DFT results

Crystal & Symmetry & System & Method & Volume per atom [Å³ per atom] & experimental value \\
\hline
CuTeI & P41 & - & r2SCAN+rVV10 & 30.3 & - \\
CsY$_2$S$_3$ & No. 164 & - & r²SCAN & 26.1 & - \\
Ba$_2$PtAg & No. 38 & - & r²SCAN & 32.4 & - \\
IrSiS$_3$ & No. 148 & - & r2SCAN+rVV10 & 18.4 & - \\
Li2Al3O4N & R-3m & - & r²SCAN & 8.1 & - \\
Ni$_3$Fe$_5$ & No. 35 & at 12 GPa & GGA-PBEsol & 10.3 & - \\
FeCo & Fd-3m & - & r²SCAN & 11.3 & FeCo (Pm-3m): volume 11.66 Å³/atom (diffraction) \\
TiNbCo$_2$ & No. 225 & - & r²SCAN & 14.0 & - \\
In & P6/mmm & - & r²SCAN & 27.0 & In (I4/mmm): volume 25.49 Å³/atom (diffraction) \\
LaNi$_2$Al$_3$ & No. 63 & - & r²SCAN & 16.8 & volume 17.06 Å³/atom (diffraction) \\
KAu & Pm-3m & - & GGA-PBE & 32.4 & - \\
ordered Sr$_{0.5}$Ca$_{0.5}$Pd$_2$ & No. 216 & - & r²SCAN & 19.5 & - \\
Al$_3$Fe & No. 221 & - & EAM (force field) & 15.5 & - \\
LiZnGe & No. 186 & - & DFT-LDA & 15.2 & LiZnGe (P-6m2): volume 16.49 Å³/atom (diffraction) \\
9R Li & No. 166 & - & GGA-PBEsol & 20.2 & volume 21.06 Å³/atom (20 K, diffraction) \\
CsPbClF$_2$ & No. 127 & - & r2SCAN+rVV10 & 26.1 & - \\
InW & No. 221 & - & GGA-PBEsol & 17.6 & - \\
Cu$_3$In$_2$GaO$_6$ & No. 12 & - & WC & 12.9 & - \\
α-NaFeO2-type SrHfN2 & R-3m & - & HSE & 14.2 & - \\
CsMoO$_3$F & No. 8 & - & r²SCAN & 17.0 & - \\
wulfenite (PbMoO4) & I41/a & - & r²SCAN & 15.0 & volume 14.88 Å³/atom (diffraction) \\
HfRe$_2$ & No. 194 & - & r²SCAN & 17.1 & - \\
cubic Laves phase SrRh$_2$ & - & - & GGA-PBE & 19.4 & - \\
BaPdAs$_2$ & No. 63 & - & r2SCAN+rVV10 & 23.3 & - \\
Li2AuGa & F-43m & - & DFT-LDA & 14.1 & volume 14.81 Å³/atom (diffraction) \\
AuCdGa & No. 189 & - & r²SCAN & 19.0 & - \\
LiTc & P-6m2 & - & r²SCAN & 14.1 & - \\
diamond cubic Si & Fd-3m & - & GGA-PBEsol & 20.1 & volume 20.02 Å³/atom (300 K, diffraction) \\
SO$_3$I$_2$Cl & No. 2 & - & HSE06+D3 & 22.8 & - \\
fcc Hf & - & - & r²SCAN & 22.3 & Hf (P63/mmc): volume 22.38 Å³/atom (diffraction) \\
TmCuS$_2$ & No. 156 & - & r²SCAN & 19.6 & TmCuS2 (Pnma): volume 20.40 Å³/atom (diffraction) \\
InTaP2O & C2/m & at 12 GPa & GGA-PBEsol & 17.0 & - \\